| Crystal | Space group | System | Functional | Volume [Å^3/atom] | experimental value |
|---|---|---|---|---|---|
| InAlPAs | P3m1, trigonal | ε_biax = +2.4% in the (0001) plane | PET-MAD-S 1.6 (machine-learned potential) | 25.2 | - |
| NaPb3 | Pm-3m, cubic | - | DFT (PBEsol) | 28.5 | volume = 28.93 Å³/atom (diffraction) |
| RhSeCl | P63mc, hexagonal | - | DFT (r2SCAN) | 22.1 | - |
| KMgAlH6 | I4/mmm, tetragonal | - | DFT (PBEsol) | 11.7 | - |